{"compound": "BaRu₂Sb₂", "space_group": "I4/mmm", "method": "r²SCAN+rVV10", "plasma energy ħω_p [eV]": 3.06, "root-mean-square Fermi velocity [×10⁵ m/s]": 5.14, "product of resistivity and mean free path [×10⁻¹⁶ Ω m²]": 28.3, "lowest plasma frequency ω_p [eV]": 2.73, "Drude plasma energy (maximum over directions) [eV]": 3.63, "ρ × λ (best axis) [×10⁻¹⁶ Ω m²]": 23.7}
{"compound": "HgSn₃SbAs", "space_group": "P2₁/m", "method": "PBEsol", "incompressibility [GPa]": 54}
{"compound": "BaO", "space_group": "P6₃/m", "method": "PBEsol", "theoretical lowest direct bandgap [eV]": 1.581, "measured": "BaO (NaCl type, Fm-3m): smallest direct gap = 3.98 eV (single crystal, 2 K, direct gap at X point)"}
{"compound": "Ca₃Fe₂O₅Cl₂(103) slab", "space_group": "I4/mmm", "system": "outermost layer a half layer of Ca, subsurface Cl, from the bulk band edges", "method": "HSE06", "E_vac − E_CBM [eV]": 2.28}
{"compound": "CsCe₂(PO₄)₃", "space_group": "R-3c", "method": "r²SCAN", "energy above the convex hull [meV atom⁻¹]": 0.0, "crystal binding energy relative to isolated atoms [eV per atom]": 5.85, "theoretical density [g/cm^3]": 3.76}
{"compound": "hexagonal WS₂(0001)/cubic Ar(111) heterostructure", "method": "r²SCAN+rVV10 with HSE06 band edges", "valence-band edge of WS₂ above that of Ar [eV]": 5.52, "conduction-band edge of WS₂ above that of Ar [eV]": -3.38}
{"compound": "Sn3TeS8", "space_group": "R-3m", "method": "r²SCAN + spin-orbit coupling", "spin-splitting energy ΔE (VB) [meV]": 0.00, "spin-splitting coefficient α_VB [eV Å]": 0.00, "conduction-band spin splitting Δ_c [meV]": 0.00, "linear spin-splitting coefficient of the conduction band [eV Å]": 0.00}
{"compound": "VO", "space_group": "R-3m", "system": "C2/m starting geometry", "method": "revTPSS", "V/N [Å3/atom]": 8.8, "measured": "VO (Fm-3m): volume = 8.74 Å³/atom (diffraction)"}
{"compound": "Mg₄HfSnO₈", "space_group": "F-43m", "system": "neutral Mg vacancy (VMg), 28 atoms per supercell", "method": "HSE06", "theoretical width of the largest electronic gap close to E_F [eV]": 2.076, "theoretical ε(lowest unoccupied) − ε(highest occupied) [eV]": 1.375, "total spin moment m_s of the cell [μ_B]": 2, "maximum local spin moment [μ_B]": 0.488}
{"compound": "Sr3C3Te", "space_group": "P-6m2", "method": "r²SCAN", "maximum Pockels coefficient r_max [pm/V]": 2.54, "largest EO figure of merit n³r [pm/V]": 26.5, "largest n³r divided by the dielectric constant along the field [pm/V]": 2.03}
{"compound": "MgZnSe₂", "space_group": "Pmc2₁", "system": "vanadium-on-Mg substitution", "method": "r²SCAN+rVV10 with HSE06 band edges", "no. of unpaired electrons for defect charge +1": 2, "no. of unpaired electrons for defect charge 0": 3}
{"compound": "AgCd₂AlO₄", "space_group": "I-42m", "method": "HSE06", "theoretical bandgap energy [eV]": 1.36}
{"compound": "Ba2SnGe", "space_group": "Amm2", "system": "+1.5% biaxial strain in the (001) plane", "method": "r²SCAN", "near-Fermi-level density of states (DOS, window half-width ≈ 0.2 eV) [states/eV per atom]": 0.286, "mean carrier speed at the Fermi energy [10⁵ m/s]": 3.199, "strain energy [meV atom⁻¹]": 3.163, "⟨σ_∥⟩ (tension positive) [GPa]": 0.963}
{"compound": "TlBa₃US₆", "space_group": "R-3c", "method": "r²SCAN+rVV10", "U spin moment magnitude (with SOC) [μ_B]": 1.08}
{"compound": "VNi3Pt", "space_group": "Cm", "method": "r²SCAN", "Fermi-level DOS including spin-orbit effects [per eV per atom]": 1.13, "atomization energy per atom with SOC [eV per atom]": 4.95}
{"compound": "K₂LiUTe₄", "space_group": "P2/m", "method": "r²SCAN+rVV10", "hole effective mass at 8 degrees from the crystallographic a direction [mₑ]": 1.4, "m* of holes at 8° from the normal to (001) [mₑ]": 4.3, "effective hole mass parallel to b [mₑ]": 4.6}